First-principles data

CuAlTe₂ (copper aluminum telluride) (I4̄2d); Boltzmann equation in r2SCAN+rVV10; Wigner coherence term as a fraction of the total lattice thermal conductivity at room temperature (r2SCAN, Boltzmann transport): 1.00 %; lattice thermal conductivity anisotropy ratio κ_max/κ_min at room temperature (BTE, r2SCAN): 1.03; κ_lat along the lowest-conductivity axis (T = 300 K, BTE, r²SCAN): 10.71 W/(m K); mean fractional phonon linewidth at room temperature from r²SCAN Boltzmann transport calculations: 0.95 %; direction-averaged lattice thermal conductivity κ_L at room temperature from dispersion-corrected r2SCAN: 10.94 W/(m K); vs experiment: thermal conductivity 5.6 W/(m K) (300 K, less the electrons' part)
Co2Al4O9 (C2/m); Boltzmann equation in r2SCAN; Wigner coherence term as a fraction of the total lattice thermal conductivity at room temperature (r2SCAN, Boltzmann transport): 2.00 %; lattice thermal conductivity anisotropy ratio κ_max/κ_min at room temperature (BTE, r2SCAN): 1.69; κ_lat along the lowest-conductivity axis (T = 300 K, r²SCAN): 34.0 W/(m K); mean fractional phonon linewidth at room temperature from r²SCAN Boltzmann transport calculations: 0.40 %; average lattice thermal conductivity at room temperature from the Boltzmann transport equation with r2SCAN: 45.49 W/(m K)
ZrGeTe4 (Cmc21); Boltzmann equation in r2SCAN+rVV10 (remark: relaxed again to a volume 10% larger than its try's); Wigner coherence term as a fraction of the total lattice thermal conductivity at room temperature (r2SCAN, Boltzmann transport): 1.48 %; lattice thermal conductivity anisotropy ratio κ_max/κ_min at room temperature (BTE, r2SCAN): 7.20; κ_lat along the lowest-conductivity axis (T = 300 K, BTE, r²SCAN): 1.03 W/(m K); mean fractional phonon linewidth at room temperature from r²SCAN Boltzmann transport calculations: 1.36 %; average lattice thermal conductivity at room temperature from the Boltzmann transport equation with r2SCAN: 3.72 W/(m K)
BeMgTe₂ (I4̄2d); Boltzmann equation in r2SCAN+rVV10; Wigner coherence term as a fraction of the total lattice thermal conductivity at room temperature (r2SCAN, Boltzmann transport): 0.73 %; r2SCAN+rVV10 anisotropy ratio (max/min) of the lattice thermal conductivity at room temperature: 1.13; vdW-corrected r2SCAN phonon thermal conductivity κ_ph in the direction of poorest heat conduction at room temperature: 14.19 W/(m K); r2SCAN+vdW average phonon linewidth-to-frequency ratio at room temperature: 0.5 %; average lattice thermal conductivity at room temperature from the Boltzmann transport equation with r2SCAN: 15.38 W/(m K)
defect chalcopyrite manganese thiogallate; Boltzmann equation in r2SCAN; Wigner coherence term as a fraction of the total lattice thermal conductivity at room temperature (r2SCAN, Boltzmann transport): 0.62 %; mean fractional phonon linewidth at room temperature from r²SCAN Boltzmann transport calculations: 0.94 %
CaLaMgO₆Ta (Pc); Boltzmann equation in r2SCAN; Wigner coherence term as a fraction of the total lattice thermal conductivity at room temperature (r2SCAN, Boltzmann transport): 14.33 %; κ_ph anisotropy (most conductive over least conductive direction) at room temperature in r2SCAN: 1.23; κ_lat along the lowest-conductivity axis (T = 300 K, r²SCAN): 3.00 W/(m K); r2SCAN average phonon linewidth-to-frequency ratio at room temperature: 2.6 %; average lattice thermal conductivity at room temperature from the Boltzmann transport equation with r2SCAN: 3.36 W/(m K)
NaCl-type barium polonide; Boltzmann equation in r2SCAN; Wigner coherence term as a fraction of the total lattice thermal conductivity at room temperature (r2SCAN, Boltzmann transport): 0.71 %; lattice thermal conductivity anisotropy ratio κ_max/κ_min at room temperature (BTE, r2SCAN): 1.00; κ_lat along the lowest-conductivity axis (T = 300 K, BTE, r²SCAN): 5.60 W/(m K); mean fractional phonon linewidth at room temperature from r²SCAN Boltzmann transport calculations: 1.10 %; κ_l,avg at room temperature (r²SCAN): 5.6 W/(m K)
AlAsGe (R3m); Boltzmann equation in r2SCAN; Wigner coherence term as a fraction of the total lattice thermal conductivity at room temperature (r2SCAN, Boltzmann transport): 0.11 %; lattice thermal conductivity anisotropy ratio κ_max/κ_min at room temperature (BTE, r2SCAN): 1.65; κ_lat along the lowest-conductivity axis (T = 300 K, BTE, r²SCAN): 32.42 W/(m K); mean fractional phonon linewidth at room temperature from r²SCAN Boltzmann transport calculations: 0.32 %; κ_l,avg at room temperature (r²SCAN): 46.4 W/(m K)
MgAl2O4 (P4122); Boltzmann equation in r2SCAN; Wigner coherence term as a fraction of the total lattice thermal conductivity at room temperature (r2SCAN, Boltzmann transport): 1.99 %; lattice thermal conductivity anisotropy ratio κ_max/κ_min at room temperature (BTE, r2SCAN): 1.05; κ_lat along the lowest-conductivity axis (T = 300 K, BTE, r²SCAN): 45.52 W/(m K); mean fractional phonon linewidth at room temperature from r²SCAN Boltzmann transport calculations: 0.49 %; average lattice thermal conductivity at room temperature from the Boltzmann transport equation with r2SCAN: 46.25 W/(m K); mean phonon thermal conductivity κ_ph at room temperature and 20 nm grain size calculated with the r2SCAN functional: 10.2 W/(m K); vs experiment: MgAl2O4 (spinel, Fd-3m): thermal conductivity 14.6 W/(m K) (300 K)
CaO₃Sn₂ (Pnma); Boltzmann equation in r2SCAN+rVV10; Wigner coherence term as a fraction of the total lattice thermal conductivity at room temperature (r2SCAN, Boltzmann transport): 3.19 %; lattice thermal conductivity anisotropy ratio κ_max/κ_min at room temperature (BTE, r2SCAN): 4.17; κ_lat along the lowest-conductivity axis (T = 300 K, BTE, r²SCAN): 2.44 W/(m K); mean fractional phonon linewidth at room temperature from r²SCAN Boltzmann transport calculations: 2.18 %; direction-averaged lattice thermal conductivity κ_L at room temperature from dispersion-corrected r2SCAN: 5.97 W/(m K)
GaLaO₆Te (P3̄1c); Boltzmann equation in r2SCAN; Wigner coherence term as a fraction of the total lattice thermal conductivity at room temperature (r2SCAN, Boltzmann transport): 5.07 %; lattice thermal conductivity anisotropy ratio κ_max/κ_min at room temperature (BTE, r2SCAN): 1.27; κ_lat along the lowest-conductivity axis (T = 300 K, BTE, r²SCAN): 5.92 W/(m K); mean fractional phonon linewidth at room temperature from r²SCAN Boltzmann transport calculations: 1.51 %; κ_l,avg at room temperature (r²SCAN): 6.98 W/(m K)
O₂RbSc (R3̄m); Boltzmann equation in r2SCAN; Wigner coherence term as a fraction of the total lattice thermal conductivity at room temperature (r2SCAN, Boltzmann transport): 2.23 %; lattice thermal conductivity anisotropy ratio κ_max/κ_min at room temperature (BTE, r2SCAN): 1.60; κ_lat along the lowest-conductivity axis (T = 300 K, BTE, r²SCAN): 6.13 W/(m K); mean fractional phonon linewidth at room temperature from r²SCAN Boltzmann transport calculations: 2.55 %; κ_l,avg at room temperature (r²SCAN): 8.58 W/(m K)
Al₄O₈Si (C2/m); Boltzmann equation in r2SCAN; Wigner coherence term as a fraction of the total lattice thermal conductivity at room temperature (r2SCAN, Boltzmann transport): 1.99 %; lattice thermal conductivity anisotropy ratio κ_max/κ_min at room temperature (BTE, r2SCAN): 2.41; κ_lat along the lowest-conductivity axis (T = 300 K, BTE, r²SCAN): 17.18 W/(m K); mean fractional phonon linewidth at room temperature from r²SCAN Boltzmann transport calculations: 1.02 %; average lattice thermal conductivity at room temperature from the Boltzmann transport equation with r2SCAN: 27.82 W/(m K); mean phonon thermal conductivity κ_ph at room temperature and 20 nm grain size calculated with the r2SCAN functional: 9.82 W/(m K)
Ca2Si5N8 (Cc); Boltzmann equation in r2SCAN; Wigner coherence term as a fraction of the total lattice thermal conductivity at room temperature (r2SCAN, Boltzmann transport): 11.07 %; lattice thermal conductivity anisotropy ratio κ_max/κ_min at room temperature (BTE, r2SCAN): 1.69; κ_lat along the lowest-conductivity axis (T = 300 K, r²SCAN): 4.40 W/(m K); mean fractional phonon linewidth at room temperature from r²SCAN Boltzmann transport calculations: 1.28 %; average lattice thermal conductivity at room temperature from the Boltzmann transport equation with r2SCAN: 6.25 W/(m K)
LaO₆RuSrZn (Pc); Boltzmann equation in r2SCAN; Wigner coherence term as a fraction of the total lattice thermal conductivity at room temperature (r2SCAN, Boltzmann transport): 15.74 %; r2SCAN average phonon linewidth-to-frequency ratio at room temperature: 3.2 %
InMg₂O₆Sb (R3); Boltzmann equation in r2SCAN; Wigner coherence term as a fraction of the total lattice thermal conductivity at room temperature (r2SCAN, Boltzmann transport): 2.00 %; lattice thermal conductivity anisotropy ratio κ_max/κ_min at room temperature (BTE, r2SCAN): 1.10; κ_lat along the lowest-conductivity axis (T = 300 K, BTE, r²SCAN): 11.20 W/(m K); mean fractional phonon linewidth at room temperature from r²SCAN Boltzmann transport calculations: 1.20 %; average lattice thermal conductivity at room temperature from the Boltzmann transport equation with r2SCAN: 11.57 W/(m K); mean phonon thermal conductivity κ_ph at room temperature and 20 nm grain size calculated with the r2SCAN functional: 3.32 W/(m K)